{"formula": "MgPb3S2Se2", "sg": "R-3m", "xc": "r2SCAN meta-GGA", "V/N [Å³/atom]": 26}
{"formula": "Sc3HfN4", "sg": "Cmmm", "xc": "r2SCAN meta-GGA", "V/N [Å³/atom]": 11}
{"formula": "Pu2Br2Cl3", "sg": "C2/m", "xc": "r2SCAN+rVV10", "V/N [Å³/atom]": 25}
{"formula": "ZnO", "sg": "P3m1", "case": "+2.4% biaxial strain in the (0001) plane", "xc": "PET-OMat-S (machine-learned potential)", "V/N [Å³/atom]": 13, "experimental value": "unstrained ZnO (P63mc): volume 11.90 Å³/atom (293 K, diffraction)"}
{"formula": "C4H5N3Se", "sg": "P-1", "case": "at 3 GPa", "xc": "rVV10", "V/N [Å³/atom]": 9}
{"formula": "LiV2I6", "sg": "C2", "xc": "r2SCAN+U+rVV10", "V/N [Å³/atom]": 32}
{"formula": "CsKBr2", "sg": "R-3m", "case": "at 2 GPa", "xc": "DFT (PBEsol)", "V/N [Å³/atom]": 36}
{"formula": "brownmillerite dicalcium aluminate", "xc": "r2SCAN meta-GGA", "V/N [Å³/atom]": 11}
{"formula": "Ti5Co4Ag", "sg": "P4/mmm", "case": "uniaxial [110] strain of +1.5%", "xc": "PET-OMat-S (machine-learned potential)", "V/N [Å³/atom]": 14}
{"formula": "CaRh3Ge6", "sg": "Cmcm", "xc": "r2SCAN meta-GGA", "V/N [Å³/atom]": 18}
{"formula": "ordered TiIn0.5Ga0.5", "sg": "P4/mmm", "xc": "HISS", "V/N [Å³/atom]": 17}
{"formula": "Ti8Zn3Pt", "sg": "C2/m", "xc": "SOGGA", "V/N [Å³/atom]": 16}